cubic Cr8Ru16CuAl7 (Fm-3m) / r²SCAN / shear modulus 115 GPa / E-modulus 295 GPa
C12H28O4P2S4 (P-1) / r²SCAN+rVV10 shifted to the HSE06 gap / optical absorption edge at 1 μm⁻¹ (direct transitions only) 4.56 eV / theoretical onset energy in excess of the band gap Eg 0.34 eV / optical absorption edge at 10 μm⁻¹ (direct transitions only) 4.58 eV / 589 nm absorption coefficient due to k-conserving transitions 0.00 per μm / ideal solar cell efficiency for a 0.5 μm thick absorber with direct absorption only 0.0 %
HgCd4S2Se3 (R3m) / r²SCAN (remark: without LO-TO splitting) / highest phonon wavenumber at q = 0 (without LO–TO splitting) 282 1/cm
In5Bi (Cmmm) / r²SCAN / ε1 at 633 nm -32 / optical dielectric constant (imaginary part, 633 nm) 24
rhombohedral Li2BaAl2Ge2 (R-3m) / r²SCAN / main component Vzz of the EFG tensor at Li -0.06 ×10²¹ V/m² / asymmetry parameter η of the Li EFG tensor 0.00 / Li NQCC (absolute value) 0.061 MHz / highest zero-field quadrupole resonance frequency of the Li nuclei 0.031 MHz / main component Vzz of the EFG tensor at Ba -2.16 ×10²¹ V/m² / asymmetry parameter η of the Ba EFG tensor 0.00
Ga2BiP (I-42d), Ge on P's site / a hydrogen-like model (on r²SCAN's band mass) (remark: a hydrogen-like estimate) / acceptor ionization energy ΔEA from the valence band edge 0.01 eV / distance of the deepest charge transition level from the closer band edge 0.01 eV
Ba5Pd2Bi (I4/mcm) / r²SCAN / average QTAIM charge of Ba 1.02 e / average QTAIM charge of Pd -1.56 e / average QTAIM charge of Bi -1.91 e
trigonal FrSc(SeO4)2 (P-3) / HSE / theoretical minimum direct band gap 6.32 eV / theoretical fundamental gap including spin–orbit effects 6.15 eV / theoretical smallest same-k valence-to-conduction gap with SOC 6.24 eV
NaRu(CO3)2 (R-3) / r²SCAN / main component Vzz of the EFG tensor at Na -0.95 ×10²¹ V/m² / asymmetry parameter η of the Na EFG tensor 0.02 / Na NQCC (absolute value) 2.38 MHz / highest zero-field quadrupole resonance frequency of the Na nuclei 1.19 MHz / main component Vzz of the EFG tensor at Ru 19.7 ×10²¹ V/m² / asymmetry parameter η of the Ru EFG tensor 0.11
ScSO (Cmce) / GGA-PBEsol (remark: doubtful) / total (electronic + ionic) dielectric constant 23
tetragonal CaLa2Sb2 (310) surface (P4/mbm) / r²SCAN+rVV10 / surface energy 1.0 J m-2
C5H8N2O (P-1) / r²SCAN+rVV10 / V/N 9 Å³/atom [measured: volume 9.76 Å³/atom (293 K, diffraction)]
orthorhombic Ba6RuNb9O30 (Cmm2), double counting: following, bands: r2scan, kelvin: 600 / r²SCAN+DMFT at 600 K / magnetic-ion share of the DMFT DOS at the gap edge where that share is smaller (0 if gapless or if a wide band sets the gap) 0.00 %
La3WN5 (I4/mcm) / r²SCAN / ratio of bulk modulus to shear modulus 1.92 / longitudinal sound velocity 5.27 km/s / transverse sound velocity 2.92 km/s / average sound velocity 3.25 km/s / Debye temperature θD 386 K / minimum phonon thermal conductivity 0.98 W/mK
triclinic KSn2VCl8 (P-1) / r²SCAN+U+rVV10 / spin splitting between the valence band edges 0.30 eV / energy of the other spin channel's band edge above the conduction band minimum 1.22 eV
orthorhombic CaAu2GeSe4 (I222) / r²SCAN + SOC (remark: The undoped crystal's own electrons and holes change the coefficient by 10 μV/K or more up to 10¹⁸ per cm³ at 900 K, and the second set's often at heavier doping and lower temperature too. Those values hang on the gap, and on giving electrons and holes the same relaxation time. r2SCAN usually makes a gap too narrow. HSE06 gives these bands a gap of 1.52 eV) / intrinsic σ/τ along the a axis at 600 K 7e-05 ×10¹⁸ per Ω m s / intrinsic σ/τ along the a axis at 900 K 0.0047 ×10¹⁸ per Ω m s / intrinsic σ/τ along b at 600 K 0.00013 ×10¹⁸ per Ω m s / intrinsic σ/τ along b at 900 K 0.0083 ×10¹⁸ per Ω m s / intrinsic c-axis conductivity per unit relaxation time (σc/τ) at T = 600 K 8.9e-05 ×10¹⁸ per Ω m s / intrinsic c-axis conductivity per unit relaxation time (σc/τ) at T = 900 K 0.0057 ×10¹⁸ per Ω m s